Simulation summary

Ti4C3O (R-3m, no. 166) by r2SCAN meta-GGA → net magnetic moment μ 0.00 μB per atom
calcium selenogallate (Fddd, no. 70), F-on-Se substitution, site 32h at 0.0 0.09 0.25, in the growth that favours it most by r2SCAN with HSE06 band edges → formation energy in the +1 charge state with the Fermi level at the valence band maximum 0.31 eV, formation energy in the 0 charge state with the Fermi level at the valence band maximum 2.30 eV, formation energy in the -1 charge state with the Fermi level at the valence band maximum 4.05 eV
ScCrO2Br2 (Pmm2, no. 25) by r2SCAN+U+rVV10 shifted to the HSE06 gap → RI at 589 nm (along a) 2.21, refractive index for 589 nm light polarised parallel to the b-axis 2.02, index of refraction along c at a wavelength of 589 nm 2.11
fluorite cerium dioxide, on the r2SCAN structure by DD-RSH-CAM with spin-orbit coupling → calculated band gap E_g 4.93 eV; vs experiment: band gap 3.2 eV (fluorite, single crystal, UV-visible absorption)
orthorhombic perovskite sodium magnesium fluoride (001) on top of cubic gallium phosphide (110) by r2SCAN+rVV10 → work of separation W_sep 0.83 J/m², shortest film–substrate distance 2.01 Å, interface dipole potential -1.64 eV
Zr2FePdBi2 (I-42d, no. 122), electron transport by r2SCAN + spin-orbit coupling (remark: The undoped crystal's own electrons and holes change the coefficient by 10 μV/K or more up to 10¹⁸ per cm³ at 600 K and up to 10¹⁹ at 900 K, and the second set's often at heavier doping and lower temperature too. Those values hang on the gap, and on giving electrons and holes the same relaxation time. HSE06 gives these bands a gap of 1.00 eV) → thermopower at 600 K for a doping level of 1e+18 cm⁻³ -605 uV/K, thermopower at 600 K for a doping level of 1e+19 cm⁻³ -462 uV/K, thermopower at 600 K for a doping level of 1e+20 cm⁻³ -272 uV/K, thermopower at 600 K for a doping level of 1e+21 cm⁻³ -123 uV/K
CoNi2ZnN (P4/mmm, no. 123) by DFT (PBEsol) → room-temperature resistivity 47.0 μΩ cm
ZnNiCoF6 (P-31c) by r2SCAN+U → phonon free energy at 50 K 51 meV/atom, phonon free energy at 100 K 49 meV/atom, phonon free energy at 200 K 38 meV/atom, phonon free energy at 298 K 19 meV/atom, phonon free energy at 600 K -80 meV/atom, phonon free energy at 1000 K -268 meV/atom
PdNi7 (Fm-3m, no. 225) by HSE06 hybrid DFT (remark: doubtful: the run may have ended in a false, metastable or unconverged electronic or spin state) → average DOS within approximately ±0.4 eV of the Fermi level 0.340 states/eV per atom, electron spin polarization in an energy window around E_F -48.46 %, highest spin moment of any atom 1.143 μ_B
La2RhCu3Sn4 (P-4m2) by r2SCAN meta-GGA → La 5d orbital occupancy per atom 2.2, occupied La 5d band centre relative to E_F -2.29 eV, La 4f orbital occupancy per atom 0.2, occupied La 4f band centre relative to E_F -1.65 eV, Rh 4d orbital occupancy per atom 8.5, occupied Rh 4d band centre relative to E_F -2.20 eV
Ca2AuBi (P4/mmm, no. 123) by r2SCAN+rVV10 → Ca 3d partial density of states at the Fermi level per eV per Ca atom 0.29, Au 5d partial density of states at the Fermi level per eV per Au atom 0.030, Bi 6s partial density of states at the Fermi level per eV per Bi atom 0.024, Bi 6p partial density of states at the Fermi level per eV per Bi atom 0.42
CeHf2MoO8 (Cmmm, no. 65) by r2SCAN+U → Mo quadrupolar coupling constant C_Q (absolute value) 9.39 MHz, highest zero-field quadrupole resonance frequency of the Mo nuclei 2.80 MHz
CaAg3Ni4O12 (Im-3, no. 204) by r2SCAN+U → distance between the nearest nickel and oxygen atoms 1.94 Å, distance between the nearest silver and oxygen atoms 2.00 Å, distance between the nearest calcium and oxygen atoms 2.57 Å
AgBiVO5 (P-1, no. 2) by r2SCAN meta-GGA → antiferromagnetic transition temperature 11 K, T_ord (mean field) 159 K, Curie–Weiss temperature -147 K, bandwidth of the spin-wave dispersion 48 meV, spin-wave velocity v_sw (maximum) 28 km s⁻¹, lowest magnon propagation speed 6.1 km s⁻¹
Pd2O2F3 (C2/c, no. 15) by HSE06 hybrid DFT → magnitude of the largest Pd magnetic moment within atomic spheres 0.40 μ_B
K4ZnAs2 (R-3m), holes by r2SCAN + spin-orbit coupling (remark: The undoped crystal's own electrons and holes change the coefficient by 10 μV/K or more up to 10¹⁸ per cm³ at 900 K, and the second set's often at heavier doping and lower temperature too. Those values hang on the gap, and on giving electrons and holes the same relaxation time. r2SCAN usually makes a gap too narrow. HSE06 gives these bands a gap of 1.41 eV) → thermopower at 900 K for a doping level of 1e+18 cm⁻³ 311 uV/K, thermopower at 900 K for a doping level of 1e+19 cm⁻³ 609 uV/K, thermopower at 900 K for a doping level of 1e+20 cm⁻³ 417 uV/K, thermopower at 900 K for a doping level of 1e+21 cm⁻³ 215 uV/K